r²SCAN predicts that RbY₃F₁₀ (Fm3̄m, no. 225) (at 600 kelvin) has a size of cubic forces relative to harmonic forces in per cent for classical thermal motion of 25, a Γ_4ph as a percentage of Γ_total for heat-carrying phonons of 14 and a coherence contribution to lattice thermal conductivity in percent of 33.
r²SCAN gives 2H-YCuO2 (P63/mmc) (at 10 GPa) an average volume per atom of 14.3 Å³ per atom.
r²SCAN predicts that TiMoSi4 (C2/m) has a ⟨q_Bader⟩(Ti) of 1.27 e, a ⟨q_Bader⟩(Mo) of 0.16 e and a ⟨q_Bader⟩(Si) of -0.36 e.
PET-OMat-S (machine-learned potential) gives BaPdP (P-6m2) a lowest q = 0 optical phonon frequency ν_opt (minus sign if imaginary) of 87.91 cm^-1.
r2SCAN+rVV10 gives a neutral vacancy on the sulfur sublattice (VS) in germanium disulfide (GeS₂) (P4₂/nmc, no. 137) (sulfur chemical potential at its upper limit) an energy of formation of 1.58 eV.
r2SCAN+rVV10 predicts that GaS (R3m) (remark: without LO-TO splitting) has a highest phonon wavenumber at q = 0 (without LO–TO splitting) of 366 cm^-1. Measurements on GaS (3-layer polytype, R3m) find a highest zone-centre phonon of 358.7 cm⁻¹ (nanostructure, Raman).
SevenNet-l3i5 (machine-learned potential) gives manganese(III) fluoride (MnF₃) (Pm3̄m, no. 221) a lowest q = 0 optical phonon frequency ν_opt (minus sign if imaginary) of 151.6 cm^-1.
r2SCAN+U gives MgSc2VO6 (P1) an energy separation between the spin-up and spin-down valence band maxima of 1.59 eV and a CBM offset between the two spin channels of 0.72 eV.
r2SCAN with HSE06 band edges gives N on O's site in Bi2Si3O9 (P63/m) (site 12i at 0.08 0.66 0.61) an E(+/0) - E_VBM of 0.76 eV, an E_CBM - E(+/0) of 4.32 eV, an E(0/−) - E_VBM of 1.92 eV and an E_CBM - E(0/−) of 3.17 eV.
r²SCAN gives Tc2O3F2 (P-1) a magnetic moment of 0.00 μB per atom.
DSH gives Sr₂TlInBr₂Cl₄ (P1, no. 1) a calculated bandgap of 5.63 eV.
DFT-LDA gives In₄Al₂N₃Sb₃ (P3m1, no. 156) a N(E) within ~0.4 eV of EF of 0.360 states/eV per atom.
r²SCAN gives ScCoPt₂ (P4/mmm, no. 123) a resistivity–mean free path product along the worst axis of 18.3 ×10⁻¹⁶ Ω m².
r²SCAN predicts that Rb6Au4F (P4/mnc) has a resistivity–mean free path product along the worst axis of 90.3 ×10⁻¹⁶ Ω m².
r²SCAN gives wolframite-type scandium tantalate (+2% axial strain in the [100] direction) a lattice parameter a of 4.903 angstrom, a unit cell dimension b of 5.638 angstrom, a lattice parameter c of 5.077 angstrom, a mass density of 6.863 g/cm³, an average distance from each atom to its closest neighbor of 1.955 angstrom and a minimum first-shell distance around Sc of 2.085 angstrom.
r2SCAN+rVV10 predicts that C₇H₇NS₅ (P2₁/c, no. 14) has an energy above the ground-state hull of 241 meV/atom, a cohesive energy of the solid of 4.44 eV per atom and a mass density of 1.65 g/cm³.
r²SCAN gives magnesium orthostannate (Mg₂SnO₄) (Pbam, no. 55) (at 600 kelvin) a grain-interior phonon thermal conductivity parallel to a at 100 nm grain size of 3.5 W/(m K), an intragrain lattice thermal conductivity along b for a grain size of 100 nm of 3.1 W/(m K) and a phonon thermal conductivity in the c direction inside one 100 nm grain of 5.8 W/(m K).
r²SCAN gives Ag₅ScF₈ (C2, no. 5) a modulus of rigidity of 7.6 GPa, a modulus of elasticity of 21.9 GPa, a ν of 0.44, a mass density of 5.98 g/cm³, a bulk modulus of 56.3 GPa and a Ranganathan–Ostoja-Starzewski anisotropy index of 3.0.
r²SCAN gives Sr₂Mn₂O₅ (Pbam, no. 55) a modulus of rigidity of 84 GPa and a modulus of elasticity of 206 GPa.
r²SCAN predicts that ScHf₂Zn₆ (P6/mmm, no. 191) has a g(EF) of 0.51 per eV per atom.
r²SCAN predicts that the 193Ir Mössbauer resonance in MnFeIrAl (F4̄3m, no. 216) has a chemical isomer shift of Ir relative to iridium metal of 0.69 mm/s.
r²SCAN predicts that Mn₃Fe₂Co₂ (Fmmm, no. 69) (P = 6 GPa) (remark: doubtful: the run may have ended in a false, metastable or unconverged electronic or spin state) has a N(E) within ~0.2 eV of EF of 0.899 states/eV per atom, a spin polarization ratio near the Fermi energy of 33.07 % and a largest local magnetic moment (spin contribution) of 2.685 μB.
r2SCAN with spin–orbit coupling predicts that holes in Bi6GeTe10 (R-3m) (remark: The undoped crystal's own electrons and holes change the coefficient by 10 μV/K or more up to 10¹⁹ per cm³ at 300 K, up to 10²⁰ at 600 K and up to 10²⁰ at 900 K, and the second set's often at heavier doping and lower temperature too. Those values, of which some even have their sign reversed, hang on the gap, and on giving electrons and holes the same relaxation time. r2SCAN usually makes a gap too narrow. HSE06 gives these bands a gap of 0.02 eV) has a thermopower at 300 K for a doping level of 1e+18 cm⁻³ of 42 μV K⁻¹, a thermopower at 300 K for a doping level of 1e+19 cm⁻³ of 213 μV K⁻¹, a thermopower at 300 K for a doping level of 1e+20 cm⁻³ of 121 μV K⁻¹ and a thermopower at 300 K for a doping level of 1e+21 cm⁻³ of 12 μV K⁻¹.
r²SCAN predicts that the (110) facet of UCo (I2₁3, no. 199) (top layer U, then UCo) has a work function φ of 3.37 eV.
rMS-RPBEl gives Hf₂TiSi₆ (C222, no. 21) a N(E) within ~0.2 eV of EF of 0.381 states/eV per atom.
HSE predicts that A15 Ti₃Pt has a N(E) within ~0.4 eV of EF of 0.855 states/eV per atom.
r²SCAN gives TiRuO₄ (P4̄2₁m, no. 113) a magnetic moment of 0.00 μB per atom.
r2SCAN+rVV10 with HSE06 band edges predicts that fluorine replacing tellurium (FTe) in AgCuInGaTe₄ (I4̄, no. 82) (under the most favorable growth conditions for the defect) has a defect formation energy of the +1 charge state for EF at the valence band edge of 1.36 eV and a defect formation energy of the -1 charge state for EF at the valence band edge of 2.40 eV.
PBE0 predicts that sulfur replacing oxygen neighboring carbon replacing oxygen (SO–CO) in α-quartz silica (P3₂21, no. 154) (remark: C_O–S_O(-2) has rearranged away from the named sites) has a pairing energy (C_{O}²⁻ + S_{O}⁰ -> (C_{O}-S_{O})²⁻, energy cost of separating the pair) of 1.49 eV.
r²SCAN predicts that Ca2Rh5SnSi2 (P4/mbm) has an average volume per atom of 16.5 Å³ per atom.
r²SCAN gives the (10-11) surface of PdZrF6 (R-3) (ending in half a plane of Pd over F) a filled surface-state level above Ev of 0.32 eV, an unoccupied surface-state position below the conduction band edge of 0.21 eV and a scalar surface stress ½ Tr f (positive if tensile) of 0.0 N/m.
GGA-PBEsol predicts that CdAl4As4S (R3m) (remark: without LO-TO splitting) has a highest phonon wavenumber at q = 0 (without LO–TO splitting) of 446 cm^-1.